At the r2SCAN+U level, LiV2O2F3 (Cc) shows a cell volume per atom of 10.8 Å3/atom.
According to r2SCAN+rVV10, Ba3MnUS6 (R-3c) has a cell volume per atom of 25.9 Å3/atom.
At the rVV10 level, LiHfRhPb (F-43m) shows a cell volume per atom of 17.8 Å3/atom.
At the r2SCAN meta-GGA level, NaRhTe2 (R-3m) shows a cell volume per atom of 25.3 Å3/atom.
At the r2SCAN meta-GGA level, Al2Si2O7 (C2/c) shows a cell volume per atom of 10.5 Å3/atom.
At the r2SCAN meta-GGA level, MgPd5As2 (C2/m) shows a cell volume per atom of 15.7 Å3/atom.
At the PET-OMat-S (machine-learned potential) level, MgBe3Ge4P8 (C2) (-1.5% biaxial strain in the (001) plane) shows a cell volume per atom of 18.5 Å3/atom.
At the r2SCAN+rVV10 level, (NH4)2SeBr6 (Fm-3m) shows a cell volume per atom of 16.5 Å3/atom.
According to r2SCAN+U, Mn2SnO4 (Imma) has a cell volume per atom of 12.6 Å3/atom.
At the r2SCAN+SOC level, TaCu3 (Fm-3m) shows a cell volume per atom of 13.0 Å3/atom.
At the r2SCAN+U level, Y4CuO7 (C2/m) shows a cell volume per atom of 12.9 Å3/atom.
At the r2SCAN+rVV10 level, SrLa2GeTe2 (P-3m1) shows a cell volume per atom of 33.9 Å3/atom.
At the r2SCAN meta-GGA level, K2NaLiO2 (Ibam) shows a cell volume per atom of 14.6 Å3/atom.
According to r2SCAN meta-GGA, InGaBP3 (P63mc) (-2% biaxial strain in the (0001) plane) has a cell volume per atom of 18.4 Å3/atom.
At the r2SCAN meta-GGA level, CaPd4Bi2 (P42/mnm) shows a cell volume per atom of 20.8 Å3/atom.
At the mBEEF level, LiCuHgSiS4 (I-4) shows a cell volume per atom of 19.9 Å3/atom.
According to r2SCAN+rVV10, K2Zn2BiAs (P-6m2) has a cell volume per atom of 29.2 Å3/atom.
According to AM05, BaAl2In2O7 (P63/m) (at 4.5 GPa) has a cell volume per atom of 13.6 Å3/atom.
At the r2SCAN meta-GGA level, Ba4TiRuO8 (Cmmm) (-1% uniaxial strain along [010]) shows a cell volume per atom of 15.3 Å3/atom.
At the SevenNet-l3i5 (machine-learned potential) level, BaYMn4P4 (P4/mmm) (at 4.5 GPa) shows a cell volume per atom of 15.8 Å3/atom.
According to SevenNet-l3i5 (machine-learned potential), V5MnFe4 (P4/mmm) has a cell volume per atom of 12.0 Å3/atom.
According to r2SCAN meta-GGA, Sm3Ru4Ge13 (Pm-3n) has a cell volume per atom of 18.5 Å3/atom. In experiments on Sm3Ru4Ge13 (Pm-3n), the volume is 18.32 Å³/atom (diffraction).
According to r2SCAN meta-GGA, SrBi2O4 (I41) has a cell volume per atom of 18.7 Å3/atom.
According to r2SCAN meta-GGA, Sr2Mg6Ge3 (P-62m) has a cell volume per atom of 24.8 Å3/atom.
At the r2SCAN+rVV10 level, PdGe3Te4 (Imm2) shows a cell volume per atom of 24.4 Å3/atom.
At the r2SCAN meta-GGA level, YHfIn6 (P4/mmm) shows a cell volume per atom of 23.3 Å3/atom.
According to optB88-vdW, vacancy-ordered double perovskite Cs2TiI6 has a cell volume per atom of 42.4 Å3/atom.
According to PET-OMat-S (machine-learned potential), wurtzite-stannite Cu2CdSiSe4 (-1% uniaxial strain along [100]) has a cell volume per atom of 23.0 Å3/atom.
According to BEEF-vdW, Mg3In2O6 (R3m) has a cell volume per atom of 13.3 Å3/atom.
At the r2SCAN+U level, FeAuO3 (Pnma) shows a cell volume per atom of 11.6 Å3/atom.
According to r2SCAN meta-GGA, hilgardite-type Eu2B5O9Br has a cell volume per atom of 12.5 Å3/atom. When Eu2B5O9Br (Pnn2) is measured, the volume is 12.48 Å³/atom (diffraction).
According to DFT-LDA, Sr6AsN (C2/m) has a cell volume per atom of 34.9 Å3/atom.